First-principles data

When Na2O2 (P-62m) is measured, the formation enthalpy is -510.9 kJ/mol (298 K). According to r²SCAN+rVV10, Na2O2 (P-62m) has a formation energy per atom of -1.24 eV atom⁻¹.
According to r²SCAN+U, Na4Co3F12 (P-1) has a formation energy per atom of -2.57 eV atom⁻¹.
At the MACE-MPA-0 (machine-learned potential) level, Ta2Mo2CN (I-4m2) shows a formation energy per atom of -0.39 eV atom⁻¹.
According to r²SCAN0, KMgBe3F9 (R3) has a formation energy per atom of -3.64 eV atom⁻¹.
At the DFT-r2SCAN level, PrPt2 (Fd-3m) shows a formation energy per atom of -1.12 eV atom⁻¹.
According to rSCAN, KZnP (P63/mmc) (remark: doubtful: it includes the strain energy of another functional's geometry) has a formation energy per atom of -0.58 eV atom⁻¹.
According to DFT-r2SCAN, Sr2ScRh3 (Immm) has a formation energy per atom of -0.38 eV atom⁻¹.
According to DFT-r2SCAN, SrCaSi2N4 (P2221) has a formation energy per atom of -1.37 eV atom⁻¹.
According to DFT-PBE, WRe3B5 (P63mc) has a formation energy per atom of -0.28 eV atom⁻¹.
At the DFT-r2SCAN level, CaFe2PdO5 (P4/mbm) shows a formation energy per atom of -1.70 eV atom⁻¹.
According to r²SCAN+rVV10, IrTe (P63/mmc) (no spin) has a formation energy per atom of 0.07 eV atom⁻¹.
According to DFT-HSE06, CsBaLa3Sb2Se3 (R3m) has a formation energy per atom of -1.83 eV atom⁻¹.
According to r²SCAN+rVV10, Be11CP6 (R3) has a formation energy per atom of -0.27 eV atom⁻¹.
According to DFT-r2SCAN, PtAgH (P63mc) has a formation energy per atom of 0.00 eV atom⁻¹.
In experiments on TiCu (P4/nmm), the formation enthalpy is -19.2 kJ/mol (powder, high-temperature calorimetry). At the PET-OMat-S (machine-learned potential) level, B11 TiCu shows a formation energy per atom of -0.15 eV atom⁻¹.
Experimentally, Cu2GeTe3 (phase not stated) has a formation enthalpy of -92 kJ/mol (298 K, EMF). At the rev-vdW-DF2 level, Cu2GeTe3 (Pm) shows a formation energy per atom of -0.04 eV atom⁻¹.
According to DFT-r2SCAN, Au3Al (Pm-3m) has a formation energy per atom of -0.17 eV atom⁻¹.
According to PET-OMat-S (machine-learned potential), Ca2BeN2 (I4/mmm) has a formation energy per atom of -1.03 eV atom⁻¹.
At the r²SCAN+U level, Ba2CrOsO6 (P63mc) shows a formation energy per atom of -2.45 eV atom⁻¹.
According to r²SCAN+U, YFe(BO3)2 (R-3) has a formation energy per atom of -2.81 eV atom⁻¹.
According to DFT-r2SCAN, AcAlSi (I41md) has a formation energy per atom of -0.64 eV atom⁻¹.
Experiment gives ScO(OH) (orthorhombic) a formation enthalpy of -1093.3 kJ/mol (298 K). At the r²SCAN+D4 level, ScO(OH) (P63mc) (spin-restricted) shows a formation energy per atom of -2.82 eV atom⁻¹.
According to DFT-r2SCAN, SmBiV2O8 (Pmma) (no spin) has a formation energy per atom of -2.70 eV atom⁻¹.
According to r²SCAN+rVV10, La3BeCl3 (Pm-3m) has a formation energy per atom of -1.66 eV atom⁻¹.